Na2ZnSnS4 in I-42m
functional: r²SCAN+rVV10
atomic volume: 20.8 Å3/atom

CdI2-type silicon disulfide
functional: r²SCAN+rVV10
atomic volume: 18.3 Å3/atom
measured: SiS2 (I-42d): volume 21.34 Å³/atom (diffraction)

WRe2Ni2Os in P21/m
functional: DFT-r2SCAN
atomic volume: 13.3 Å3/atom

fcc copper, +2.25% equibiaxial strain in (001)
functional: RPBE
atomic volume: 12.5 Å3/atom
measured: unstrained Cu (Fm-3m): volume 11.81 Å³/atom (diffraction)

AlB2-type hafnium diboride
functional: DFT-PBE
atomic volume: 10.0 Å3/atom
measured: volume 9.90 Å³/atom (diffraction)

ZrC2 in P6/mmm
functional: CHGNet 0.3.0 (machine-learned potential)
atomic volume: 9.9 Å3/atom

MnFe3VO8 in #8
functional: DFT-r2SCAN
atomic volume: 11.1 Å3/atom

Cu2ZnGeTe4 in #25
functional: r²SCAN+rVV10
atomic volume: 26.9 Å3/atom

Li2V3F8 in R-3m
functional: r²SCAN+rVV10
atomic volume: 11.6 Å3/atom

CsRbTe in #62
functional: DFT-r2SCAN
atomic volume: 49.6 Å3/atom

LiNiCdIn in #216
functional: DFT-r2SCAN
atomic volume: 15.8 Å3/atom

MnB2O4 in #5
functional: r²SCAN+U
atomic volume: 8.4 Å3/atom

CsMn4AlAs4 in #119
functional: r²SCAN+rVV10
atomic volume: 23.0 Å3/atom

ordered Mg0.75Zn0.25O in #221, -1% equibiaxial strain in (001)
functional: PBEsol+D3(BJ)
atomic volume: 9.2 Å3/atom

NbVC in P3m1
functional: DFT-r2SCAN
atomic volume: 12.5 Å3/atom

3R-CuRhO2
functional: MACE-MPA-0+D3(BJ) (machine-learned potential)
atomic volume: 11.9 Å3/atom
measured: volume 11.71 Å³/atom (diffraction)

Li7Mg in #187
functional: DFT-PBEsol
atomic volume: 20.0 Å3/atom

ScNi in #221, at 8 GPa
functional: r²SCAN+rVV10
atomic volume: 14.6 Å3/atom
measured: ScNi (Pm-3m) at ambient pressure: volume 15.94 Å³/atom (diffraction)

Cs2MgH4 in #139
functional: r²SCAN+rVV10
atomic volume: 18.9 Å3/atom
measured: Cs2MgH4 (Pnma): volume 23.59 Å³/atom (diffraction)

SrPd5 in #191
functional: DFT-r2SCAN
atomic volume: 18.6 Å3/atom
measured: volume 18.66 Å³/atom (diffraction)

zincblende indium phosphide, +1% equibiaxial strain in (111)
functional: GFN1-xTB (tight binding)
atomic volume: 27.0 Å3/atom
measured: unstrained InP (F-43m): volume 25.41 Å³/atom (diffraction)

Hg3Ga2Te5I2 in Amm2
functional: r²SCAN+rVV10
atomic volume: 34.5 Å3/atom

ordered Na0.75Li0.25H in #221
functional: DFT-PBE
atomic volume: 12.8 Å3/atom

TlCu2Te2 in #139
functional: r²SCAN+rVV10
atomic volume: 24.3 Å3/atom